Simulation summary

Compound & Symmetry & System & expt. & Functional & Result \\
\hline
PtZnF$_6$ & P-31c, trigonal & - & PtZnF6 (R-3): volume = 12.37 Å³/atom (diffraction) & DFT-r2SCAN & volume 12 Å^3/atom \\
NiRu$_2$W & P4/mmm, tetragonal & +2% [001] uniaxial strain & - & r2SCAN-L & volume 14 Å^3/atom \\
Ca$_2$NCl & R-3m, rhombohedral & evaluated at temperature T = 600 K & - & DFT-r2SCAN & third- to second-order force ratio F$_3$/F$_2$ in percent at classical thermal displacements 22; % of heat-carrying phonon scattering from 4ph processes 18; percentage contribution of tunneling to thermal conductivity 8 \\
Nb$_2$O$_3$F$_3$ & I2$_1$3, cubic & - & - & r2SCAN+rVV10 & volume 16 Å^3/atom \\
Ti$_2$Hf$_3$Sb$_3$ & P6$_3$/mcm, hexagonal & - & - & DFT-r2SCAN & number of electrons in occupied 5p states per Sb atom 3.6; occupied Sb 5p band center relative to the Fermi level -4.36 eV \\
Mn$_2$O$_9$P$_2$ & Pnma, orthorhombic & - & - & r2SCAN+U & E_above_hull 69 meV atom⁻¹; ρ$_{calc}$ 3.37 g/cm^3 \\
(001) Ni$_2$BaS$_4$ surface & P2$_1$/m, monoclinic & terminated by a half-occupied layer of BaS, with BaS beneath and, on the other side, terminated by a half-occupied layer of BaS, with S beneath & - & DFT-r2SCAN & avg. surface energy γ$_s$ 0.55 J/m^2; E − E$_{VBM}$ of occupied surface states 0.11 eV; energy of the lowest unoccupied surface state below the CBM 0.45 eV; isotropic part of the mean tensile surface stress 0.9 N/m \\
Bi$_2$CuSe$_4$O$_{12}$ & P2$_1$/c, monoclinic & - & - & r2SCAN+U & magnitude of the Cu spin magnetic moment with spin-orbit coupling 0.71 μB; total spin mag. moment incl. SO coupling 1.00 μB per formula unit \\
Cs2PaF6 & P-3m1 & - & - & r2SCAN+rVV10 & K$_0$ 27 GPa \\
C$_5$H$_7$N$_3$O$_3$ & P2$_1$/c, monoclinic & - & volume = 9.69 Å³/atom (200 K, diffraction) & r2SCAN+D3(BJ) & volume 9 Å^3/atom \\
Ba2CdO2Br2 & C2/m & - & - & r2SCAN+rVV10 & magnitude of the Br quadrupole coupling constant 22.4 MHz; frequency of the uppermost Br NQR line 11.2 MHz \\
GaMn$_3$Cr$_2$ & P4/mmm, tetragonal & - & - & DFT-r2SCAN & number of electrons in occupied 4p states per Ga atom 2.8; occupied Ga 4p band center relative to the Fermi level -3.83 eV \\